1. ordered MgSe0.25Te0.75 (R3m), -1.6% (0001) biaxial strain: GW (G₀W₀@r²SCAN) calculated electronic band gap 3.5 eV
2. CuGeAsS (R3m): PBEsol calculated electronic band gap 0.0 eV
3. ordered Ga0.75Al0.25P (P3m1): r²SCAN0 calculated electronic band gap 3.0 eV
4. Ni7GeSb2P2 (I4/mmm): HSE06 calculated electronic band gap 0.0 eV
5. BaHfS3 (barium hafnium sulfide) (R-3c), (10-10) slab, thickness t = 6.1 Å: vdW-DF-C09 calculated electronic band gap 1.8 eV
6. C7H8MnN4O3 (P-1): HSE06 calculated electronic band gap 3.2 eV
7. C5H7FO4 (P21/c): HSE06 calculated electronic band gap 6.6 eV
8. GaAs (I4/mmm): HSE06 calculated electronic band gap 0.0 eV; vs experiment: GaAs (zincblende, F-43m): band gap = 1.42 eV (300 K, spectroscopic ellipsometry)
9. MgNSe3 (R-3): HSE06+D3(BJ) calculated electronic band gap 0.0 eV
10. ludlockite PbFe4As10O22, -0.5% (001) biaxial strain: HISS (remark: not the ground state) calculated electronic band gap 3.2 eV
11. MgMnF4 (P21/c): r²SCAN+U calculated electronic band gap 4.4 eV
12. BaZnOS (barium zinc oxysulfide) (Cmcm), structure relaxed at the r²SCAN level: HSE06 with spin-orbit coupling calculated electronic band gap 3.4 eV; vs experiment: band gap = 3.9 eV (powder, diffuse reflectance)
13. BN (F-43m): HSE06 calculated electronic band gap 5.8 eV; vs experiment: band gap = 6.1 eV (cubic, single crystal, indirect, absorption onset, reflectance and transmittance)
14. Ba4ZnN (I41/a): r2SCAN calculated electronic band gap 0.0 eV
15. Zr4Ti4CdAg3 (I4mm): r2SCAN calculated electronic band gap 0.0 eV
16. Ba7As3 (P63mc): r²SCAN+rVV10 calculated electronic band gap 0.0 eV
17. CeThN3H (P3m1): r2SCAN calculated electronic band gap 1.3 eV
18. La2Ru4ZnGe3 (P-4m2): r²SCAN+SOC calculated electronic band gap 0.0 eV
19. C6H5N3O2 (P212121): HSE06 calculated electronic band gap 2.6 eV
20. ordered Hf0.25Zr0.75O2 (I-42m): HSE06 calculated electronic band gap 5.8 eV
21. Tl2Hg3Se4 (C2/c), geometry: r2SCAN-rVV10: an optimally tuned hybrid with spin-orbit coupling calculated electronic band gap 1.8 eV; vs experiment: optical gap = 1.57 eV (at an unstated temperature)
22. Co12Rh3Pt (Imm2): r2SCAN calculated electronic band gap 0.0 eV
23. BeMg3Te4 (Cm), under uniaxial strain of -1.5% in the [010] direction, other dimensions fixed: PBEsol calculated electronic band gap 2.2 eV
24. HfIn2, film, in (001) orientation,, roughly 13 Å in thickness, outermost In sites occupied by Al: r2SCAN calculated electronic band gap 0.0 eV
25. KHg4Bi3 (P4/mmm), -4.5% biaxial strain in (001), no Poisson relaxation: HSE06 calculated electronic band gap 0.0 eV
26. cadmium chromium sulfide thiospinel, structure relaxed at the r²SCAN level: G₀W₀@r²SCAN+U calculated electronic band gap 2.4 eV; vs experiment: optical gap = 1.57 eV (spinel, absorption edge)
27. HfSn3O8 (P2), at 3 GPa: HSE06@PBE calculated electronic band gap 4.2 eV
28. RbYBe2F8 (C2/m): HSE06 calculated electronic band gap 8.9 eV
29. RbPH2Cl8 (P-1): HSE06 calculated electronic band gap 3.4 eV
30. SrIr2Ga2 (Fddd): r2SCAN calculated electronic band gap 0.0 eV
31. Rb2Sc2In2O7 (P-31m): HSE06 calculated electronic band gap 4.2 eV
32. Hf2GaBi3 (P-4m2), -1.5% (001) biaxial strain: HSE06 calculated electronic band gap 0.0 eV